First-principles data

When NiAs-type PdTe is calculated with Eliashberg theory (on r²SCAN's linear response, with PBEsol's spin-orbit correction), the Sommerfeld coefficient γ in r2SCAN, with any correction for spin-orbit coupling is 6.13 mJ/(mol K²), the superconducting temperature by anisotropic Eliashberg theory in r2SCAN, with any correction for spin-orbit coupling is 4.3 K, the electron-phonon coupling λ is 0.81, the superconducting temperature by isotropic Eliashberg theory in r2SCAN, with any correction for spin-orbit coupling is 4.1 K, the spread of the superconducting gap over the Fermi surface in r2SCAN, with any correction for spin-orbit coupling is 35 % and the London penetration depth without defects in r2SCAN, with any correction for spin-orbit coupling is 50 nm. As measured, it has a Sommerfeld coefficient of 6.3 mJ/(mol K²) (below 10 K, from the heat capacity, on a polycrystal) and an electron–phonon coupling constant of 0.7 (polycrystal, by McMillan's formula, McMillan formula from Tc and a Debye temperature of 200 K). When rock-salt VC (spin-orbit: if heavy) is calculated with r²SCAN with the coupling to phonons, the Sommerfeld coefficient γ in r2SCAN, with any correction for spin-orbit coupling is 5.02 mJ/(mol K²). When it is measured, the Sommerfeld coefficient is 3.14 mJ/(mol K²) (nearly stoichiometric composition).